Calculated properties

* B-Nb2O5, platinum substituting for niobium, 1/8 substitution: DD-RSH-CAM calculated largest spacing between adjacent energy levels near the Fermi level 3.821 eV, calculated energy gap between occupied and unoccupied states 3.821 eV, total spin moment ms of the cell 1 μB, largest atomic spin magnetic moment 0.814 μB; vs experiment: undoped Nb2O5 (amorphous): band gap 3.4 eV
* Sr3Sc4O9 in No. 146, cadmium substituting for scandium (site 2 of 4), 1/8 substitution: r2SCAN meta-GGA calculated largest spacing between adjacent energy levels near the Fermi level 3.680 eV, calculated energy gap between occupied and unoccupied states 0.000 eV
* HfPt4S4Se6 in No. 12, neutral sulfur vacancy (next to 2 Hf and 1 Pt), cell size N_atoms = 30: PBE0-1/3 calculated largest spacing between adjacent energy levels near the Fermi level 1.839 eV, calculated energy gap between occupied and unoccupied states 1.839 eV
* Tl2MnSnCl6 in No. 148, indium substituting for manganese, 1/4 substitution: HSE06 hybrid DFT (remark: not the ground state; doubtful: the k-mesh, or the interpolation on it, may be too coarse) calculated largest spacing between adjacent energy levels near the Fermi level 0.594 eV
* NiWO4 in P2/c: r2SCAN+rVV10 (remark: not the ground state) calculated largest spacing between adjacent energy levels near the Fermi level 1.702 eV, calculated energy gap between occupied and unoccupied states 1.702 eV; vs experiment: optical gap 3.0 eV (from a Tauc plot that assumes an indirect gap, at room temperature, by optical absorption, on a platelet of compacted powder)
* PbBiO2F in No. 11, neutral fluorine vacancy, cell size N_atoms = 30: HSE06 hybrid DFT (remark: doubtful: a missing or small moment may come from starting with too little spin, or none) calculated largest spacing between adjacent energy levels near the Fermi level 2.621 eV, calculated energy gap between occupied and unoccupied states 0.000 eV, total spin moment ms of the cell 0.000 μB, largest atomic spin magnetic moment 0.000 μB
* Zn8S3Se3Te2 in P3m1, neutral S vacancy (site 2 of 3), 48-atom cell: HSE06 hybrid DFT calculated largest spacing between adjacent energy levels near the Fermi level 1.190 eV, calculated energy gap between occupied and unoccupied states 1.190 eV
* BaSr2Sc2O6 in No. 139, calcium substituting for strontium, 1/6 substitution: HSE06 hybrid DFT calculated largest spacing between adjacent energy levels near the Fermi level 3.401 eV, calculated energy gap between occupied and unoccupied states 3.401 eV
* Ge6SSeTe4 in P1, neutral Te vacancy (site 1 of 4), 24-atom cell: HSE06 hybrid DFT calculated largest spacing between adjacent energy levels near the Fermi level 0.563 eV, calculated energy gap between occupied and unoccupied states 0.563 eV
* Cs3MnH5 in No. 140, rubidium substituting for cesium (8-fold site), 1/12 substitution: HSE06 hybrid DFT calculated largest spacing between adjacent energy levels near the Fermi level 3.315 eV, calculated energy gap between occupied and unoccupied states 3.315 eV, total spin moment ms of the cell 20 μB, largest atomic spin magnetic moment 3.848 μB
* ZrS2 in No. 12: DD-PBE0 calculated largest spacing between adjacent energy levels near the Fermi level 1.613 eV, calculated energy gap between occupied and unoccupied states 1.613 eV; vs experiment: ZrS2 (phase not stated): band gap 1.68 eV (indirect)
* In3GaPAs3 in No. 1, carbon substituting for arsenic (next to 4 In), 1/12 substitution: r2SCAN meta-GGA calculated largest spacing between adjacent energy levels near the Fermi level 0.426 eV, calculated energy gap between occupied and unoccupied states 0.000 eV
* AuBiOSe in No. 4: HSE06 hybrid DFT calculated largest spacing between adjacent energy levels near the Fermi level 1.547 eV, calculated energy gap between occupied and unoccupied states 1.547 eV
* AgAlO2 in No. 194: DD-RSH-CAM calculated largest spacing between adjacent energy levels near the Fermi level 3.629 eV, calculated energy gap between occupied and unoccupied states 3.629 eV; vs experiment: AgAlO2 (β, cristobalite type): band gap 2.83 eV
* Pb3O4 in No. 55, palladium substituting for lead (site 1 of 2), 1/12 substitution: HSE06 hybrid DFT calculated largest spacing between adjacent energy levels near the Fermi level 1.878 eV, calculated energy gap between occupied and unoccupied states 1.878 eV; vs experiment: undoped Pb3O4 (red lead, P42/mbc): band gap 2.25 eV
* MgTe2 in No. 58: AM05 calculated largest spacing between adjacent energy levels near the Fermi level 0.681 eV, calculated energy gap between occupied and unoccupied states 0.681 eV
* Pb3Zn2S5 in C2/m, neutral Pb-on-Zn antisite, 30-atom cell: CAM-B3LYP calculated largest spacing between adjacent energy levels near the Fermi level 4.139 eV, calculated energy gap between occupied and unoccupied states 4.139 eV
* Cs5Br3I2 in No. 12, chlorine substituting for iodine, 1/6 substitution: HSE06 hybrid DFT calculated largest spacing between adjacent energy levels near the Fermi level 4.897 eV, calculated energy gap between occupied and unoccupied states 4.897 eV
* CdGaAsS in R3m, Br substituting for S, 1 in 13: r2SCAN+rVV10 calculated largest spacing between adjacent energy levels near the Fermi level 0.954 eV, calculated energy gap between occupied and unoccupied states 0.000 eV
* In3Al4P6As in Cm, neutral In vacancy (site 3 of 3), 42-atom cell: r2SCAN+D4 (remark: doubtful: the moment doesn't fit the electron count, so bands are partly filled on this k-mesh) calculated largest spacing between adjacent energy levels near the Fermi level 1.178 eV, calculated energy gap between occupied and unoccupied states 0.000 eV
* ZrTiSn2Se8 in No. 156: HSE06+D3(BJ) calculated largest spacing between adjacent energy levels near the Fermi level 0.783 eV, calculated energy gap between occupied and unoccupied states 0.783 eV
* Ga2AlBAs4 in Cm, neutral Cu interstitial, 48-atom cell: r2SCAN meta-GGA calculated largest spacing between adjacent energy levels near the Fermi level 0.712 eV, calculated energy gap between occupied and unoccupied states 0.000 eV
* CdHg6ZnSe8 in No. 111, neutral mercury vacancy (site 3 of 3), cell size N_atoms = 32: HSE06 hybrid DFT calculated largest spacing between adjacent energy levels near the Fermi level 0.543 eV, calculated energy gap between occupied and unoccupied states 0.000 eV
* Hf4ZrS10 in No. 12, arsenic substituting for sulfur (site 1 of 5), 5% As doping: rev-vdW-DF2 calculated largest spacing between adjacent energy levels near the Fermi level 0.465 eV, calculated energy gap between occupied and unoccupied states 0.000 eV